formula & space group & system & theory & mean atomic volume [Å3/atom] & observed \\
\hline
VNi & Pm-3m & - & hybrid DFT (HSE06) & 13 & - \\
BiIn$_{3}$S$_{2}$Te$_{4}$ & R3m & - & DFT (LDA) & 27 & - \\
ordered AgSi$_{0.5}$Sn$_{0.5}$ & P4/mmm & - & MACE-MPA-0 (machine-learned potential) & 20 & - \\
DyMoO$_{4}$F & P2$_{1}$/c & - & DFT (r2SCAN) & 14 & - \\
MgPbF6 & R-3 & - & DFT (PBEsol) & 14 & volume = 13.88 Å³/atom (diffraction) \\
Pd$_{2}$HfIn & Fm-3m & - & HSE06+D3 & 17 & - \\
AgCu$_{4}$NiSn$_{2}$ & Pmm2 & - & DFT (r2SCAN) & 15 & - \\
ordered Ta$_{0.5}$Nb$_{0.5}$S$_{2}$ & Pm & - & r2SCAN+rVV10 & 20 & - \\
Ag$_{4}$Al & Immm & 15 GPa & PET-OMAD-S (machine-learned potential) & 15 & - \\
Na$_{2}$BiIO$_{6}$ & Fm-3m & - & MACE-MPA-0 (machine-learned potential) & 15 & - \\
D019 Fe$_{3}$Sn & - & - & HSE12 & 15 & volume = 13.98 Å³/atom (diffraction) \\
PbSiO$_{3}$ & Pm-3m & - & SevenNet-l3i5+D3(BJ) (machine-learned potential) & 10 & PbSiO3 (P2/c): volume = 14.79 Å³/atom (diffraction) \\
Zn$_{3}$N$_{2}$ & R-3c & - & N12 & 11 & - \\
C15 LuRh$_{2}$ & Fd-3m & - & DFT (LDA) & 16 & volume = 17.04 Å³/atom (diffraction) \\
CaNi$_{9}$Si$_{3}$ & C2/m & - & DFT (r2SCAN) & 12 & - \\
NaAlSe2 & C2/c & - & DFT (r2SCAN) & 25 & volume = 24.88 Å³/atom (diffraction) \\
Sc$_{2}$RuNi & P4/mmm & - & hybrid DFT (HSE06) & 16 & - \\
C$_{2}$H$_{8}$NNaO$_{6}$P$_{2}$ & P-1 & - & r2SCAN+rVV10 & 9 & volume = 9.62 Å³/atom (298 K, diffraction) \\
Pt$_{4}$Ag & R-3m & - & hybrid DFT (HSE06) & 15 & - \\
Ru$_{3}$Ni$_{2}$ & Cmmm & - & PET-OMat-S (machine-learned potential) & 13 & - \\
ScP & P-6m2 & uniaxially strained by +3% along [11-20] & CHGNet 0.3.0 (machine-learned potential) & 20 & unstrained ScP (Fm-3m): volume = 18.74 Å³/atom (diffraction) \\
Zn$_{3}$S$_{2}$Se & P6$_{3}$mc & - & r2SCAN+D3(BJ)-ATM & 20 & - \\
antiperovskite Gd$_{3}$AlC & - & - & HSEsol & 24 & - \\
CsTc(SO$_{4}$)$_{2}$ & P-3 & - & DFT (r2SCAN) & 15 & - \\
Cu$_{2}$HgI$_{2}$Cl$_{2}$ & P2 & - & r2SCAN+rVV10 & 28 & - \\
ordered TiSi$_{0.5}$Ge$_{0.5}$ & Pmc2$_{1}$ & - & DFT (r2SCAN) & 15 & - \\
IrIn4S & Imma & - & DFT (r2SCAN) & 23 & - \\
Ho$_{6}$RuO$_{12}$ & R-3 & - & DFT (r2SCAN) & 13 & - \\
Bi$_{2}$MnO$_{4}$ & P4$_{2}$/mbc & - & r2SCAN+U & 17 & - \\
CsAg$_{2}$TaTe$_{4}$ & Ama2 & - & DFT (r2SCAN) & 37 & - \\
beta-Ti(H$_{2}$PO$_{4}$)(PO$_{4}$) & - & - & r2SCAN+rVV10 & 11 & - \\
BaMg$_{2}$Ag & R3m & - & DFT (r2SCAN) & 32 & - \\